First-principles data

We ran r2SCAN+rVV10 on (BBrCl2)(BBr3) [Pm] and found that its volume per atom is 28 A^3/atom.
When W18O49 [P2/m, No. 10] is calculated with r2SCAN+U, the volume per atom is 13 A^3/atom. In the lab, W18O49 (P2/m) shows a volume of 13.16 Å³/atom (diffraction).
When CePdAs2 [P4/nmm, No. 129] is calculated with HSE06, the volume per atom is 19 A^3/atom.
We ran r2SCAN+U on CuMnFeO4 [P4122, No. 91] and found that its volume per atom is 10 A^3/atom.